Calculated properties

1. Zr6NiGa2 (No. 189): DFT (r2SCAN) incompressibility 113 GPa
2. Ta3WBe5B3 (No. 187): DFT (r2SCAN) incompressibility 243 GPa
3. HfSb (No. 198): DFT (r2SCAN) incompressibility 118 GPa
4. Ba7H12Cl2 (P-6): DFT (r2SCAN) incompressibility 33 GPa
5. Y5Ir3 (No. 130): DFT (r2SCAN) incompressibility 89 GPa
6. GaZr4N2S (No. 187): DFT (r2SCAN) incompressibility 165 GPa
7. La2Rh3Ir2B4 (No. 69): DFT (r2SCAN) incompressibility 196 GPa
8. Cr2RhN (No. 187): DFT (r2SCAN) incompressibility 207 GPa
9. Y2IrNi3 (No. 166): PET-OMat-S (machine-learned potential) incompressibility 133 GPa
10. Y2RhAu3Al4 (No. 115): DFT (r2SCAN) incompressibility 115 GPa
11. K2Ag2GeSe4 (No. 70): r2SCAN+rVV10 incompressibility 27 GPa
12. ordered K1.5Na0.5BeF4 (No. 164): DFT (r2SCAN) incompressibility 39 GPa
13. MnFe3B4 (No. 25): DFT (r2SCAN) incompressibility 241 GPa
14. PdTe2 (No. 62): r2SCAN+rVV10 incompressibility 70 GPa [lab value: PdTe2 (trigonal CdI2 type, P-3m1): bulk modulus 102 GPa (high-pressure X-ray diffraction)]
15. MnRh6Pd (P4/mmm): DFT (r2SCAN) incompressibility 234 GPa
16. ScTi4N5 (No. 71): DFT (r2SCAN) incompressibility 277 GPa